crystal	space group	case	measured	functional	remark	result
Nb₂RuPd₆	#12	-	-	r2SCAN	-	CIELAB lightness 82; redness (a*) 0.00; CIELAB b* 1; CIELAB chroma 1
In₂IrO₆	#136	-	-	r2SCAN shifted to the HSE06 gap	-	RI at 589 nm (polarization ⊥ c) 2.24; refractive index n in the crystallographic c direction at λ = 589 nm 2.38
NbMo₃CN	#44	-	-	vdW-DF-cx	-	average DOS within approximately ±0.2 eV of the Fermi level 0.414 states/eV per atom
BaYSi4N7	P63mc	-	-	r2SCAN	-	electric field gradient (EFG) Vzz at barium nuclei -0.11 ×10²¹ V/m²; asymmetry parameter of the electric field gradient at Ba 0.00; magnitude of the Ba quadrupole coupling constant 0.627 MHz; highest Ba NQR frequency 0.313 MHz; electric field gradient (EFG) Vzz at yttrium nuclei -1.40 ×10²¹ V/m²; asymmetry parameter of the electric field gradient at Y 0.00
Ni₂InBi₃	#132	-	-	PBEsol	-	elastic-constant Debye temperature TD 172.1 K
Sr₂RhAu₃Sn₄	#115	-	-	r2SCAN	-	spectral reflectance R(λ) at 450 nm 45 %; spectral reflectance R(λ) at 550 nm 50 %; spectral reflectance R(λ) at 633 nm 57 %; spectral reflectance R(λ) at 650 nm 60 %
LiNdGe	#189	conduction electrons	-	r2SCAN+SOC	The undoped crystal's own electrons and holes change the coefficient by 10 μV/K or more up to 10¹⁹ per cm³ at 300 K, up to 10²⁰ at 600 K and up to 10²⁰ at 900 K, and the second set's often at heavier doping and lower temperature too. Those values hang on the overlap, and on giving electrons and holes the same relaxation time. r2SCAN can close a real gap. In the DFT code and without spin-orbit coupling, HSE06 gives these bands no gap	maximum PF/τ at room temperature 6.0 ×10¹⁰ W/(m K² s); maximum PF/τ at 600 K 11 ×10¹⁰ W/(m K² s); maximum PF/τ at 900 K 13 ×10¹⁰ W/(m K² s)
CaTiTeO6	P312	-	-	AFQMC on the volume (with the RPA's size correction)	-	bulk modulus K calculated with AFQMC 103.9 GPa; volume from auxiliary-field quantum Monte Carlo 12.76 Å^3/atom; ΔV/V (AFQMC − DFT) -0.5 %
Ta₂MnCo₃	#166	-	-	r2SCAN	-	bare intraband plasma frequency ħω_p 2.84 eV; minimum Drude plasma frequency over polarization directions 2.56 eV; lowest plasmon energy 18.89 eV; plasmonic figure of merit −ε′/ε″ at 633 nm 0.15; solar absorptivity of the opaque material 37 %; luminous transmittance T_lum for a 10 nm thin film 16 %
Fm-3m Ir(111) on P63/mmc Ti2AlC(0001)	-	-	-	r2SCAN+rVV10	-	work of separation 6.31 J m⁻²; d_min (film–substrate) 2.48 Å; V_CPD 0.83 eV
Ba3ZnSb2O9	P63/mmc	-	-	r2SCANh	-	calculated band gap 4.09 eV
Zr2PdAs2	P63/mmc	-	-	r2SCAN	-	bare intraband plasma frequency ħω_p 2.22 eV; lowest plasmon energy 17.91 eV; solar absorptivity of the opaque material 46 %; luminous transmittance T_lum for a 10 nm thin film 25 %; energy width ΔE of the hyperbolic window 0.00 eV; mean ε2 over 800–2500 nm (interband only, no Drude term) 38
ZrTiTe4	C2/m	-	-	r2SCAN+rVV10	-	incompressibility 29 GPa
Co₅(P₂O₇)₄	#2	-	-	HSE06	-	largest unsigned sphere-projected magnetic moment among cobalt sites 3.08 Bohr magnetons; largest unsigned sphere-projected magnetic moment among oxygen sites 0.52 Bohr magnetons
MgSc₂Zr₃N₆	#12	-	-	r2SCAN	-	plasma energy ħω_p 5.13 eV; r.m.s. Fermi speed 7.71 ×10⁵ m/s; resistivity–mean free path product (ρλ) 14.8 ×10⁻¹⁶ Ω m²; smallest principal plasma frequency 4.98 eV; largest principal value of ωp 5.37 eV; ρ × λ (best axis) 13.6 ×10⁻¹⁶ Ω m²
V₄CN₃	#35	-	-	r2SCAN	-	volume per atom 8.6 Å^3/atom
TiMoSi₂	#129	-	-	r2SCAN	-	mass density 5.79 g cm⁻³; energy relative to competing phases 209 meV per atom; cohesive energy (E_coh) 5.35 eV per atom; total DOS at the Fermi energy 0.46 per eV per atom
InGaZnO4	R3m	+3% shear strain between [11-20] and [1-100]	unstrained InGaZnO4 (R-3m): band gap 3.27 eV (powder, optical gap)	vdW-DF-C09	-	calculated direct band gap 1.243 eV
AlZr3N2	P63/mmc	-	-	r2SCAN	-	smallest principal value of the plasma frequency tensor 2.50 eV; highest Drude plasma frequency along any direction 2.81 eV; plasma frequency ωp along a 2.81 eV; b-axis plasma frequency 2.81 eV; c-axis plasma energy ħω_p 2.50 eV; √⟨v_F²⟩ 3.31 10⁵ m/s
pyrochlore Nd₂Zr₂O₇	-	-	bulk modulus 145 GPa (powder, high-pressure X-ray diffraction)	r2SCAN	-	incompressibility 176 GPa
diamond cubic Si	-	pair made of substitutional Se and substitutional Pt (Se_Si–Pt_Si)	-	r2SCAN	-	pairing energy for Pt_Si[0] + Se_Si[2+] ⇌ (Pt_Si–Se_Si)[2+] (energy released on pairing) 1.01 eV; pairing energy for Pt_Si[0] + Se_Si[1+] ⇌ (Pt_Si–Se_Si)[1+] (energy released on pairing) 1.11 eV; pairing energy for Pt_Si[1-] + Se_Si[1+] ⇌ (Pt_Si–Se_Si)[0] (energy released on pairing) 1.23 eV
CdCl2-type CdBr₂	-	-	density 5.192 g/cm³ (C19)	r2SCAN+rVV10	-	shear modulus μ 10.6 GPa; Young modulus 27.3 GPa; Poisson's coefficient ν 0.29; mass density 5.24 g cm⁻³; inverse volume compressibility 19.5 GPa; universal anisotropy index A^U 1.6
BaAuNiSn₂	-	slab model of the (100) surface, roughly 9 angstroms thick, using the ordered phase's crystallographic axes	-	PBEsol	-	average DOS within approximately ±0.2 eV of the Fermi level 0.718 states/eV per atom
CsGaS2-mC16	C2/c	(130) surface	-	r2SCAN+rVV10	-	surface formation energy 0.27 J m⁻²
Sr₂ScNi₃As₄	#115	-	-	r2SCAN	-	real part of the dielectric function at 633 nm 4.0; imaginary relative permittivity (2nk) at 633 nm 11
LiSrIn	#74	-	-	r2SCAN	-	mean Bader atomic volume of lithium 4.5 Å³; mean Bader atomic volume of strontium 24.1 Å³; mean Bader atomic volume of indium 56.9 Å³
TiMnCoPt	Pmmm	-	-	PBEsol	-	incompressibility 111 GPa
Ti₂NbIn	#63	-	-	r2SCAN	-	imaginary part of the interband dielectric function at 3 eV 18; imaginary part of the interband dielectric function at 5 eV 7.5
LiBa₄Nb₃O₁₂	#229	-	-	DD-r2SCANH	-	strong-absorption onset (α = 10 μm⁻¹) 4.872 eV; reflectance at 589 nm 13.09 %; refractive index at 589 nm 2.134; absorption index k at 589 nm 0.000; refractive index at 193 nm 2.437; absorption index k at 193 nm 0.689
VIr₃	#139	-	-	r2SCAN+rVV10	-	average DOS within approximately ±0.2 eV of the Fermi level 0.674 states/eV per atom; average band velocity magnitude at EF 4.349 10⁵ m/s
wurtzite AlN	#186	As-for-N substitution (As_N)	-	HSE06	As_N can rearrange into a lower defect; another spin is within 0.1 eV	defect magnetic moment μ in the q = +2 state 2 Bohr magnetons
ordered WSe₀.₅S₁.₅	#6	F-for-S substitution (F_S), Wyckoff position 1b at (-0.0, 0.5, 0.75), most favourable chemical potential limit for the defect	-	r2SCAN+rVV10 with HSE06 band edges	-	defect formation energy E^f for a mid-gap Fermi level 1.79 eV